* AlRuTi₂ in P4/mmm: DFT-PBEsol DOS within ~0.2 eV of EF 0.969 states/eV per atom, average band velocity magnitude at EF 2.236 10⁵ m/s, Hill-averaged shear modulus GH 53.73 GPa, E_VRH 145.0 GPa, elastic stiffness constant C11 226.5 GPa, elastic stiffness constant C12 125.9 GPa
* TaZrHf₂N₄ in I4̄m2: RPBE DOS within ~0.2 eV of EF 0.369 states/eV per atom
* AlPd₂Hf in Fm3̄m, in the unit cell of HfCu₂Al: DFT-r2SCAN DOS within ~0.2 eV of EF 0.520 states/eV per atom, average band velocity magnitude at EF 4.907 10⁵ m/s
* CuPt-ordered Ga2AsSb in R3m, -1.5% biaxial strain in the (0001) plane: DFT (LDA) DOS within ~0.2 eV of EF 0.021 states/eV per atom, energy relative to the unstrained structure 5.084 meV/atom, mean in-plane normal stress in the tension-positive convention -2.241 GPa
* RuIr in P-6m2, on the lattice of LiIr: vdW-DF-cx DOS within ~0.2 eV of EF 0.885 states/eV per atom
* Al in I4₁/amd: DFT-PBEsol DOS within ~0.2 eV of EF 0.494 states/eV per atom, average band velocity magnitude at EF 13.80 10⁵ m/s, isotropically averaged Drude plasma energy 12.51 eV, in-plane Drude plasma frequency 12.13 eV, Drude ħω_p (c-axis component) 13.23 eV, orientation-averaged ρλ product 4.789 10⁻¹⁶ Ω m² [experiment: Al (Fm-3m): plasma energy = 15.3 eV (Drude fit to optical data), plasma energy = 12.5 eV (Drude fit to optical data), product of resistivity and mean free path = 7.6 10⁻¹⁶ Ω m² (single crystal, by Fuchs' model, residual resistivity against thickness); Al (fcc, Fm-3m): plasma energy = 14.75 eV (optical)]
* TiCu2Al in Fm-3m, at 16 GPa: DFT (LDA) DOS within ~0.2 eV of EF 0.389 states/eV per atom, average band velocity magnitude at EF 5.215 10⁵ m/s
* antifluorite SnMg₂ in Fm3̄m, (001)-plane biaxial strain: -1%: DFT-PBEsol DOS within ~0.2 eV of EF 0.081 states/eV per atom, energy relative to the unstrained structure 1.355 meV/atom, mean in-plane normal stress in the tension-positive convention -0.859 GPa
* face-centered cubic Pt: DFT-PBE DOS within ~0.2 eV of EF 1.779 states/eV per atom, average band velocity magnitude at EF 4.311 10⁵ m/s, isotropically averaged Drude plasma energy 8.798 eV, orientation-averaged ρλ product 3.514 10⁻¹⁶ Ω m² [experiment: plasma energy = 6.6 eV (300 K, infrared Drude fit)]
* SnAg₂Y in Fm3̄m, in the unit cell of YPd₂Sn: DFT-PBEsol DOS within ~0.2 eV of EF 0.295 states/eV per atom
* MoTi₂CN₂ in P3m1: WC DOS within ~0.2 eV of EF 0.461 states/eV per atom
* Pd in Fm-3m: DFT-PBE DOS within ~0.2 eV of EF 2.107 states/eV per atom, average band velocity magnitude at EF 2.933 10⁵ m/s, isotropically averaged Drude plasma energy 7.418 eV, orientation-averaged ρλ product 4.152 10⁻¹⁶ Ω m² [experiment: plasma energy = 6.5 eV (crystalline, Drude range up to 0.16 eV, damping 0.16 eV, optical)]
* rock salt YAs in Fm3̄m, (001)-plane biaxial strain: -3%: DFT-PBEsol DOS within ~0.2 eV of EF 0.119 states/eV per atom, isotropically averaged Drude plasma energy 2.802 eV, Drude ħω_p (c-axis component) 2.718 eV, orientation-averaged ρλ product 47.91 10⁻¹⁶ Ω m², (ρλ)_ab 46.39 10⁻¹⁶ Ω m², ρλ along the c-axis 51.28 10⁻¹⁶ Ω m²
* hcp Os: DFT-PBEsol DOS within ~0.2 eV of EF 0.588 states/eV per atom, average band velocity magnitude at EF 8.007 10⁵ m/s, Hill-averaged shear modulus GH 283.5 GPa, E_VRH 698.8 GPa, elastic stiffness constant C11 797.5 GPa, elastic stiffness constant C12 244.2 GPa [experiment: shear modulus = 275.2 GPa (single crystal, Hill average of measured single-crystal constants), Young's modulus = 620 GPa (hexagonal, 298 K), C11 = 749.5 GPa (single crystal, 300 K), C12 = 229.9 GPa (single crystal, 300 K)]
* Ti2TaWN2 in P4mm: DFT-PBEsol DOS within ~0.2 eV of EF 0.808 states/eV per atom, Hill-averaged shear modulus GH 112.2 GPa, E_VRH 290.9 GPa, elastic stiffness constant C11 431.8 GPa, elastic stiffness constant C12 195.2 GPa, elastic stiffness constant C13 167.4 GPa
* hexagonal close-packed Y, P = 3 GPa: BLYP DOS within ~0.2 eV of EF 1.883 states/eV per atom, average band velocity magnitude at EF 2.661 10⁵ m/s, isotropically averaged Drude plasma energy 4.532 eV, in-plane Drude plasma frequency 3.860 eV, Drude ħω_p (c-axis component) 5.641 eV, orientation-averaged ρλ product 8.773 10⁻¹⁶ Ω m²
* hcp Hf: DFT (LDA) DOS within ~0.2 eV of EF 0.808 states/eV per atom, average band velocity magnitude at EF 3.413 10⁵ m/s
* MoTaN in R3m: PW91 DOS within ~0.2 eV of EF 0.596 states/eV per atom, average band velocity magnitude at EF 4.019 10⁵ m/s
* GaAgRuTi in I4̄m2, in the unit cell of TiRuAgAl: RPBE DOS within ~0.2 eV of EF 0.655 states/eV per atom, average band velocity magnitude at EF 3.531 10⁵ m/s
* MgAlSi in P4/nmm, on the lattice of NaAlSi: PBE+D3(BJ) DOS within ~0.2 eV of EF 0.405 states/eV per atom
* L12 Al₃Sc in Pm3̄m: DFT-PBE DOS within ~0.2 eV of EF 0.335 states/eV per atom, average band velocity magnitude at EF 7.094 10⁵ m/s
* 3R-CaSi₂ in R3̄m, -2.4% uniaxial strain parallel to [11̄00]: DFT-PBEsol DOS within ~0.2 eV of EF 0.242 states/eV per atom, average band velocity magnitude at EF 4.156 10⁵ m/s, isotropically averaged Drude plasma energy 2.535 eV, orientation-averaged ρλ product 38.60 10⁻¹⁶ Ω m², energy relative to the unstrained structure 4.435 meV/atom, uniaxial tensile stress (negative in compression) -2.786 GPa
* Zr₂HfC₃ in I4/mmm: DFT (LDA) DOS within ~0.2 eV of EF 0.138 states/eV per atom
* Ga2AlSb3 in C2/m, +2% biaxial strain in the (001) plane: DFT-r2SCAN DOS within ~0.2 eV of EF 0.337 states/eV per atom, energy relative to the unstrained structure 6.678 meV/atom, mean in-plane normal stress in the tension-positive convention 2.229 GPa